Simulation summary

1. SrZnCdF$_{6}$ (P312, #149), biaxial ε$_{∥}$ = +1%, (0001) plane: AM05 E(ε) − E(0) 0.720 meV atom⁻¹, direction-averaged in-plane stress σ$_{ip}$ (positive for tension) 0.735 GPa
2. Mn2GeO4, (010) film, about 14 Å thick, with Zn for the outermost Mn: PBEsol vacuum work function 4.40 eV
3. GaRuO$_{4}$ (P2$_{1}$/c, #14): r2SCAN energy offset ΔE to the next same-spin valence band 0.00 eV
4. Ta$_{2}$Pd$_{9}$Ag (I4/mmm, #139): r2SCAN crystal density 12.90 g/cm³, decomposition energy (negative if stable) 22 meV atom⁻¹, cohesive energy E$_{c}$ 5.01 eV/atom, density of states at the Fermi level 0.32 per eV per atom
5. paracostibite cobalt antimony sulfide: r2SCAN density of states effective mass for electrons 1.2 m0, N$_{c}$ at 300 K 3.3e+19 per cm³, energy distance from the lowest conduction band to the next 0.04 eV, hole mass 0.61 m0, density of states effective mass of holes 1.7 m0, VB effective density of states at 300 K 5.7e+19 per cm³
6. CuAuO$_{2}$ (C2/m, #12): r2SCAN Cu-3d N(E$_{F}$) per eV per Cu atom 0.60, Au-5d N(E$_{F}$) per eV per Au atom 0.27, O-2p N(E$_{F}$) per eV per O atom 0.42
7. CsKSnF$_{4}$ (I4mm, #107): r²SCAN+rVV10 density of states effective mass for electrons 5.0 m0, N$_{c}$ at 300 K 2.8e+20 per cm³, energy distance from the lowest conduction band to the next 1.42 eV, hole mass 2.3 m0, density of states effective mass of holes 3.9 m0, VB effective density of states at 300 K 1.9e+20 per cm³
8. sinnerite (Cu$_{6}$As$_{4}$S$_{9}$): HSE06 theoretical E$_{gap}$ 1.11 eV
9. CsK$_{2}$ScP$_{2}$O$_{8}$ (P$\bar{3}$m1, #164): r²SCAN+D3(BJ)-ATM mean atomic volume 14.6 Å^3/atom; vs expt.: volume = 14.72 Å³/atom (293 K, diffraction)
10. VW$_{2}$Ir$_{9}$ (P4/mmm, #123): r2SCAN V-3d N(E$_{F}$) per eV per V atom 1.57, W-5d N(E$_{F}$) per eV per W atom 0.63, Ir-5d N(E$_{F}$) per eV per Ir atom 0.37
11. LaRh2O6 (P-31m), -2.4% biaxial strain in the (10-10) plane: PBEsol+DMFT maximum long-time d-shell magnetic moment in the paramagnetic phase 0.529 μ_B, largest instantaneous d-shell magnetic moment 1.485 μ_B, quasiparticle mass enhancement 1/Z 1.454
12. orthorhombic Fr2LiAsS4 (Cmc21, orthorhombic): r²SCAN+rVV10 energy above the ground-state hull 0.0 meV atom⁻¹, crystal density 4.46 g/cm³, formation energy with SOC -1.028 eV/atom